DFT results

* orthorhombic Al2La2SrO7 (Cmmm): HSE06 HSE06 Young's modulus 270 GPa, modulus of rigidity 108 GPa, volumetric elastic modulus 177 GPa, characteristic Debye temperature Θ 605 K; vs experiment: Al2La2SrO7 (I4/mmm): bulk modulus 137 GPa; Al2La2SrO7 (I4/mmm): shear modulus 100 GPa (polycrystal, 88.1% dense, ultrasonic), Debye temperature 586 K (polycrystal, 88.1% dense, from elastic constants, ultrasonic sound velocities)